First-principles data

FePd9Al2 [P4/mmm] / r2SCAN meta-GGA / energy above hull: 37 meV/atom / cohesive energy: 4.51 eV/atom / states at Fermi level: 0.69 per eV per atom / unenhanced Sommerfeld coefficient: 19.6 mJ/(mol K²) / density: 10.21 g/cm³
As$_4$HfNi$_2$Pd$_2$Ti$_2$ [Pm] / r2SCAN meta-GGA / energy above hull: 46 meV/atom / cohesive energy: 4.81 eV/atom / states at Fermi level: 0.12 per eV per atom / unenhanced Sommerfeld coefficient: 3.2 mJ/(mol K²) / density: 8.49 g/cm³ / formation energy with spin-orbit coupling: -0.745 eV/atom
AsCNbTa [P$\bar{6}$m2] / r2SCAN meta-GGA / energy above hull: 26 meV/atom / cohesive energy: 6.93 eV/atom / states at Fermi level: 0.31 per eV per atom / unenhanced Sommerfeld coefficient: 2.92 mJ/(mol K²) / density: 10.48 g/cm³ / formation energy with spin-orbit coupling: -0.711 eV/atom
Dy$_3$Ge$_{13}$Ir$_4$ [Pm$\bar{3}$n] / r2SCAN meta-GGA (remark: 4f levels left out) / energy above hull: 59 meV/atom / states at Fermi level: 0.34 per eV per atom / unenhanced Sommerfeld coefficient: 16.0 mJ/(mol K²) / density: 10.11 g/cm³ / formation energy with spin-orbit coupling: -0.508 eV/atom
Cs3Y2PaSe6 [C2/m] / r2SCAN+rVV10 / energy above hull: 16 meV/atom / cohesive energy: 4.71 eV/atom / states at Fermi level: 0.49 per eV per atom / unenhanced Sommerfeld coefficient: 13.9 mJ/(mol K²) / density: 5.51 g/cm³ / formation energy with spin-orbit coupling: -1.866 eV/atom
La3YNi2 [C2/m] / r2SCAN meta-GGA / energy above hull: 25 meV/atom / cohesive energy: 4.41 eV/atom / states at Fermi level: 0.89 per eV per atom / unenhanced Sommerfeld coefficient: 12.54 mJ/(mol K²) / density: 6.19 g/cm³
AlFeMnSi [Pmmm] / r2SCAN meta-GGA / energy above hull: 46 meV/atom / cohesive energy: 4.32 eV/atom / states at Fermi level: 0.32 per eV per atom / unenhanced Sommerfeld coefficient: 2.96 mJ/(mol K²) / density: 5.58 g/cm³
AlNiY [Pbcm] / r2SCAN meta-GGA / energy above hull: 17 meV/atom / cohesive energy: 4.70 eV/atom / states at Fermi level: 0.68 per eV per atom / unenhanced Sommerfeld coefficient: 4.77 mJ/(mol K²) / density: 5.30 g/cm³
BaPtSb [I4$_1$md] / r2SCAN+rVV10 / energy above hull: 0.0 meV/atom / cohesive energy: 4.79 eV/atom / states at Fermi level: 0.49 per eV per atom / unenhanced Sommerfeld coefficient: 3.48 mJ/(mol K²) / density: 8.77 g/cm³ / formation energy with spin-orbit coupling: -1.043 eV/atom [observed: BaPtSb (P-6m2): Sommerfeld coefficient 6.87 mJ/(mol K²) (by heat capacity, on single crystals)]
La4Rh2Ag5 [P2/m] / r2SCAN meta-GGA / energy above hull: 48 meV/atom / cohesive energy: 4.15 eV/atom / states at Fermi level: 0.47 per eV per atom / unenhanced Sommerfeld coefficient: 12.3 mJ/(mol K²) / density: 8.01 g/cm³
Pt$_3$Si$_4$Ti$_2$ [Cmce] / r2SCAN meta-GGA / energy above hull: 149 meV/atom / cohesive energy: 5.73 eV/atom / states at Fermi level: 0.44 per eV per atom / unenhanced Sommerfeld coefficient: 9.36 mJ/(mol K²) / density: 9.90 g/cm³ / formation energy with spin-orbit coupling: -0.708 eV/atom
Al$_9$Au$_4$La$_{11}$ [Cmmm] / r2SCAN meta-GGA / energy above hull: 69 meV/atom / cohesive energy: 4.28 eV/atom / states at Fermi level: 0.56 per eV per atom / unenhanced Sommerfeld coefficient: 31.7 mJ/(mol K²) / density: 6.66 g/cm³ / formation energy with spin-orbit coupling: -0.573 eV/atom